Computed values

crystal	space group	system	theory	remark	result	measured
Sn2CdAs2	R-3m, rhombohedral	-	LDA	-	calculated E_gap 0.0 eV	-
GaRh4La2Sb3	P-4m2, tetragonal	-	r²SCAN	-	Ga quadrupolar coupling constant C_Q (absolute value) 18.3 MHz; maximum gallium nuclear quadrupole resonance (NQR) frequency 9.15 MHz	-
Hf3SiO8	I-42m, tetragonal	electrons	HSE06 + spin-orbit coupling	-	thermopower at 600 K for a doping level of 1e+18 cm⁻³ -753 μV K⁻¹; thermopower at 600 K for a doping level of 1e+19 cm⁻³ -555 μV K⁻¹; thermopower at 600 K for a doping level of 1e+20 cm⁻³ -360 μV K⁻¹; thermopower at 600 K for a doping level of 1e+21 cm⁻³ -181 μV K⁻¹	-
Fe4SrBaO8	P-31m, trigonal	-	r2SCAN+U	-	average net Bader charge per Ba atom 1.63 e; average net Bader charge per Sr atom 1.67 e; average net Bader charge per Fe atom 1.77 e; average net Bader charge per O atom -1.30 e	-
Au3In	Pmmn	-3% uniaxial strain along [001]	PET-MAD-S 1.6 (machine-learned potential)	without LO-TO splitting	top zone-centre optical mode 137 cm^-1	-
SrPb3	Pm-3m	-	r²SCAN	-	single-crystal elastic constant C11 64.6 GPa; single-crystal elastic constant C12 27.3 GPa; single-crystal elastic constant C44 23.5 GPa	-
ZnTi2N MAX phase	-	+2% biaxial strain parallel to (0001)	r²SCAN	-	lowest zone-centre optic mode frequency (negative when imaginary) 84.05 cm^-1	-
(131) C54-titanium disilicide surface	-	-	r²SCAN	-	specific surface energy 1.8 J/m2	-
Bi2GdO4Cl	P4/mmm, tetragonal	(001) biaxial strain, ε_∥ = -3%	TM	-	calculated widest band gap in the vicinity of the Fermi level 1.196 eV; calculated highest occupied to lowest unoccupied eigenvalue gap 1.196 eV	unstrained Bi2GdO4Cl (P4/mmm): band gap = 2.34 eV (powder, diffuse reflectance)
C16H12Cl4CuN2O5	P-1	-	r2SCAN+rVV10	-	average net Bader charge per N atom -1.33 e; average net Bader charge per H atom 0.21 e; average net Bader charge per Cu atom 1.21 e; average net Bader charge per C atom 0.38 e; average net Bader charge per O atom -1.25 e; average net Bader charge per Cl atom -0.23 e	-
rhombohedral NaScO2(10-14) grown on cubic InAs(110)	-	-	r2SCAN+rVV10	-	W_sep 0.401 J/m2; shortest nearest-neighbor distance across the interface 2.18 Å; interface dipole (ID) -1.25 eV	-
beta-bismuth niobate	-	N substituting for O, 2i Wyckoff site with reduced coordinates (0.42, 0.45, 0.23)	r2SCAN with HSE06 band edges	-	unpaired-electron count n_unp at a net charge of +3 0.00; unpaired-electron count n_unp at a net charge of +2 1; unpaired-electron count n_unp at a net charge of +1 0.00; unpaired-electron count n_unp at a net charge of -1 0.00	-
LaScCu2	P4/mmm	-	r²SCAN	-	per-atom electron population of the occupied La(5d) states 2.5; E_F-referenced center of mass of the occupied La 5d partial DOS -1.70 eV; per-atom electron population of the occupied La(4f) states 0.2; E_F-referenced center of mass of the occupied La 4f partial DOS -1.25 eV; per-atom electron population of the occupied Sc(3d) states 1.9; E_F-referenced center of mass of the occupied Sc 3d partial DOS -1.90 eV	-
ZnCd2HgO4	Pc, monoclinic	-	HSE06	-	calculated E_g^dir 0.73 eV; calculated E_g (with SOC) 0.70 eV	-
TlNdTe2	R-3m	-	r2SCAN+rVV10	-	basal-plane hole effective mass 0.24 m0; hole effective mass along [001] 0.19 m0	-
AlPd	Cmcm, orthorhombic	-	LDA	-	electronic density of states near the Fermi level (within about 0.2 eV) 0.374 states/eV per atom; avg. Fermi velocity v_F 7.823 10⁵ m/s	-
RuMnMg2N4	Imma, orthorhombic	-	r²SCAN	-	maximum local moment m_max 2.73 μ_B; magnetization 0.17 T; abs((N_↑ − N_↓)/(N_↑ + N_↓)) at E_F 77 %; energy of the lowest non-ferromagnetic order relative to the ferromagnetic state -18 meV per magnetic atom	-
Cs3Cu2Br5	Pnma	-	r2SCAN+rVV10	-	root-mean-square displacement of bromine atoms along a at 298 K 0.185 Å; rms vibrational amplitude of Br in the b direction at 298 K 0.184 Å; u_rms,∥c(Br, 298 K) 0.180 Å	-
Si35Ge34Te31 glass	-	-	r2SCAN+rVV10	a learned potential made the glass; its conductivities tend to be high	Cahill-Pohl minimum thermal conductivity at room temperature 0.46 W m-1 K-1; κ_min (Cahill-Pohl, high-T limit) 0.48 W m-1 K-1; longitudinal sound velocity 3.63 km s⁻¹; transverse sound velocity 2.11 km s⁻¹	-
Ba2CsO6At	R-3, rhombohedral	-	PBEsol	-	bulk modulus B_0 44 GPa	-
UAgTlSe3	Cmcm, orthorhombic	T/K = 300	r2SCAN+rVV10	-	percentage ratio of third-order to harmonic forces under classical thermal sampling 24; Γ_4ph as a percentage of Γ_total for heat-carrying phonons 27; Wigner coherence term as a percentage of total κ_L 13	-
La2Br5	P21/m	-	r2SCAN+rVV10	-	La RMS displacement per axis at 298 K 0.108 Å; Br RMS displacement per axis at 298 K 0.122 Å	-
Au3K4I	R-3m, rhombohedral	-	r²SCAN	-	CBM effective mass 0.42 m0	-
K2Rb2OBr2	I4/mmm, tetragonal	-	diffusion Monte Carlo on cohesion (with LDA's fixed nodes, against r2SCAN+rVV10)	-	cohesive energy correction ΔE_coh from diffusion quantum Monte Carlo -0.03 eV atom⁻¹	-
Ca2AgTlCl6	R3, rhombohedral	-	r2SCAN+rVV10	-	V_zz at the Tl nucleus 10.2 ×10²¹ V/m²; thallium electric field gradient (EFG) asymmetry parameter 0.00; V_zz at the Ag nucleus 1.69 ×10²¹ V/m²; silver electric field gradient (EFG) asymmetry parameter 0.00	-
SnSe2 (tin diselenide)	I-42d, tetragonal	uniaxial [110] strain of -4.5%	GAM	-	calculated E_gap 1.3 eV	unstrained SnSe2 (phase not stated): band gap = 1.0 eV (single crystal, indirect)
Pd4La2As3P	P-4m2, tetragonal	-	r²SCAN	-	G-modulus 41.6 GPa; E-modulus 112 GPa; Poisson's ratio σ 0.34; theoretical density 8.25 g cm⁻³; bulk modulus (K) 120 GPa; universal elastic anisotropy (A_U) 0.11	-
ScPd on Ga2AsP(001)	-	-	r2SCAN with HSE06 band edges	this method failed its lab check	n-type Schottky barrier height 0.83 eV; p-type Schottky barrier height 0.98 eV	-
Al2ZnCu5	P4/mmm, tetragonal	-	r²SCAN	-	daylight transmittance of a 10 nm film 46 %; energy width ΔE of the hyperbolic window 0.00 eV; mean imaginary part of the interband dielectric function from 800 to 2500 nm 3.6	-
LuNi2Ge2	I4/mmm	-	r²SCAN	-	intrinsic resistivity at 300 K 23 μΩ-cm	-
Al2Pt5Ge	Pbam, orthorhombic	-	r²SCAN	-	Pt 5d projected DOS at the Fermi level (states/eV per Pt atom) 0.37; Al 3p projected DOS at the Fermi level (states/eV per Al atom) 0.31; Ge 4s projected DOS at the Fermi level (states/eV per Ge atom) 0.093; Ge 4p projected DOS at the Fermi level (states/eV per Ge atom) 0.19	-
CdSnS2	R-3m, rhombohedral	-	LDA	without LO-TO splitting	top zone-centre optical mode 240 cm^-1	-